Computed values

[HSE06@PBE] rhombohedral RbO3Br in #160: calculated direct gap Eg,dir = 5.258 eV
[PBE0@PBE] wurtzite BP in P63mc: calculated direct gap Eg,dir = 4.265 eV; vs lab value: BP (F-43m): smallest direct gap = 4.25 eV (film, photo- and electroreflectance)
[HSEsol] rhombohedral Al2PAs (11-20) surface in #160, slab thickness = 11.9 Å: calculated direct gap Eg,dir = 2.184 eV
[revPBE] orthorhombic Li2PdO2 in #71: calculated direct gap Eg,dir = 1.845 eV
[PBE0@PBE] orthorhombic MgZnO2 in #26: calculated direct gap Eg,dir = 4.613 eV; vs lab value: MgZnO2 (alloy, P63mc): band gap = 4.5 eV (film)
[GW (G0W0@PBE)] cubic sodium selenoantimonate, ε_biax = +1.5% in the (001) plane: calculated direct gap Eg,dir = 2.254 eV
[GLLB-SC] CdZnSe2 in P-4m2: calculated direct gap Eg,dir = 1.724 eV; vs lab value: CdZnSe2 (alloy, F-43m): band gap = 2.1 eV (experimental value quoted from Adachi's 2009 compilation)
[GW (G0W0@PBEsol)] cubic ZrPtGe in #216, P = 12 GPa: calculated direct gap Eg,dir = 2.489 eV